Calculated properties

Q: What does r²SCAN give for La3YN4 in R-3m?
A: The shear modulus G is 80 GPa and the Young's modulus E is 201 GPa.

Task: estimate the r2SCAN+U result for Cs2CoO3 in Cmcm.
Answer: enthalpy of formation -1.38 eV per atom

Q: What does a learned potential, quasi-harmonic to first order, on a structure that the potential relaxed and DFT didn't give for O15Te3W2 in R-3c, No. 167?
A: The direction-averaged linear CTE at 300 K (MLIP) is 6.9 10⁻⁶/K, the linear thermal expansivity α averaged over 300–1000 K with a machine-learned force field is 8.5 10⁻⁶/K, the Grüneisen γ (300 K, ML potential) is 0.67, the MLIP-predicted isochoric thermal pressure coefficient at 300 K is 1.70 MPa/K, the MLIP-predicted coefficient of thermal expansion αa at 300 K is 9.5 10⁻⁶/K and the b-axis CTE at 300 K (ML potential) is 9.5 10⁻⁶/K.

Q: What does r²SCAN give for Au4La3RhZn in Amm2, No. 38?
A: The calculated density is 10.63 g/cc, the energy relative to competing phases is 10 meV per atom, the E_coh is 4.41 eV per atom and the density of states at the Fermi level is 0.62 per eV per atom.

Task: estimate the PBE result for AlN4Sc3 in P4/mmm, No. 123 (+2.4% uniaxial strain along [110]).
Answer: softest optical mode frequency at q = 0 (negative if unstable) -152.5 cm-1

Task: estimate the r²SCAN result for Be11Ni2Ti5 in R-3m, No. 166.
Answer: enthalpy of formation -0.28 eV per atom

Task: estimate the PBE result for AlCuTi in Cmcm, No. 63.
Answer: largest atomic magnetic moment 0.79 μB, spontaneous magnetization 0.29 T, absolute spin polarisation at the Fermi level 22 % and energy of the lowest non-ferromagnetic order relative to the ferromagnetic state 15.3 meV per magnetic atom

Task: estimate the r2SCAN result for ZnTe:P ([P] = 10^18.85 cm⁻³, growth temperature 1000 °C, anion share 1).
Answer: log₁₀ of the valence-band hole concentration in cm⁻³ 19.52, acceptor ionization energy 0.0447 eV, base-10 logarithm of the compensating charge per cubic centimeter 14.81 and dopant supersaturation -0.142 eV

Task: estimate the r2SCAN+rVV10 result for TlSe-type GaInTe2.
Answer: net spin moment 0.00 μB/atom

Task: estimate the r2SCAN+D4 result for BiBr3Li4S2 in R-3m, No. 166.
Answer: cell volume per atom 20.8 Å³ per atom

Task: estimate the r²SCAN result for Ag2NiS4Sn in I-42m, No. 121.
Answer: calculated density 4.88 g/cc and E_coh 3.48 eV per atom

Q: What does HSE06 give for LaLi3Sb2 in P-3m1, No. 164?
A: The computed direct band gap is 1.12 eV.

Task: estimate the Pollmann-Büttner model on r2SCAN+rVV10, with the ions' screening result for KNa5Te3 in I-4m2, No. 119.
Answer: direct exciton binding energy including phonon screening 0.1138 eV and direct exciton radius including ionic screening 10.9 Å

In experiments on undoped O2Si (quartz, P3121), the band gap is 9.0 eV (approximate).
Q: What does PBEsol give for a neutral native O interstitial (O_i) in O2Si in I-4, No. 82 (36-atom cell)?
A: The computed maximum bandgap in the neighbourhood of the Fermi energy is 4.377 eV and the computed HOMO-LUMO gap is 4.377 eV.

Task: estimate the PBE result for O5S2Sm2Ti2 in I4/mmm, No. 139.
Answer: calculated density 5.25 g/cc and energy relative to competing phases -48 meV per atom

Q: What does r²SCAN give for IrLi2N in P-3m1, No. 164?
A: The enthalpy of formation is -0.34 eV per atom.

Task: estimate the r2SCAN+U+rVV10 result for Cl6MnNiTl2 in P4/mmm, No. 123.
Answer: largest atomic magnetic moment 4.38 μB, spontaneous magnetization 0.00 T and energy of the lowest non-ferromagnetic order relative to the ferromagnetic state -98 meV per magnetic atom

Q: What does r2SCANh give for KMnO2 in P21/m, No. 11?
A: The computed direct band gap is 3.47 eV and the calculated density is 3.81 g/cc.

Task: estimate the TASK result for Ra2SrBr6 in I4/mmm.
Answer: computed Eg^dir − Eg (TASK) 0.00 eV

Task: estimate the r²SCAN result for CoMn2Pd in Fm-3m, No. 225.
Answer: calculated density 8.49 g/cc, E_coh 4.07 eV per atom and density of states at the Fermi level 0.38 per eV per atom

Task: estimate the CHGNet 0.3.0 (machine-learned potential) result for delafossite CoO2Pt (+4.5% biaxial strain in the (0001) plane).
Answer: cell volume per atom 11.4 Å³ per atom

Q: What does HSE06 give for trolleite (Al4H3O15P3)?
A: The computed band gap Eg is 7.76 eV.

Q: What does LDA give for AlCdInSe4 in I-4, No. 82?
A: The computed band gap Eg is 1.33 eV.

Task: estimate the r²SCAN result for Ni3Pb2Se2 shandite.
Answer: calculated density 9.39 g/cc, energy relative to competing phases 115 meV per atom, E_coh 3.79 eV per atom and density of states at the Fermi level 0.49 per eV per atom

Task: estimate the r²SCAN result for BF4Rb in I41/amd, No. 141 (gap: HSE06, wavelength: 280, thickness: 500).
Answer: computed Kane energy EP of the lowest direct interband transition 0.00 eV

Q: What does HSE06 give for Rb2AgMoI6 in Fm-3m?
A: The largest atomic magnetic moment is 2.45 μB and the spontaneous magnetization is 0.00 T.

Measurements on B2Ti (P6/mmm) find a volume of 8.59 Å³/atom (diffraction).
Task: estimate the r²SCAN result for AlB2-type B2Ti.
Answer: cell volume per atom 8.5 Å³ per atom

Q: What does r²SCAN give for CaFeO5P in P21/c, No. 14?
A: The computed direct band gap is 2.75 eV.

Q: What does HSE06 give for CsClF2 in R-3m?
A: The electronic contribution to the dielectric constant is 1.95, the lowest zone-centre optical mode frequency is 50 cm-1 and the maximum phonon frequency ω_max at Γ (with NAC) is 579 cm-1.

Task: estimate the PET-OMat-S (machine-learned potential) result for SrAs2O6 in P-31m (remark: without LO-TO splitting).
Answer: highest phonon wavenumber at q = 0 (without LO–TO splitting) 708 cm-1

Q: What does r2SCAN+rVV10 give for BrIPdTe in P-1, No. 2?
A: The static dielectric constant is 26.9.

Task: estimate the PBEsol result for Al2C2Ti3W in P3m1, No. 156.
Answer: softest optical mode frequency at q = 0 (negative if unstable) 86.75 cm-1, ab-plane electron-phonon resistivity at 300 K 24.08 micro-ohm cm, c-axis ρe-ph at 300 K 176.3 micro-ohm cm, electron-phonon coupling strength λ 0.237 and electronic mean free path ℓ at 300 K 9.158 nm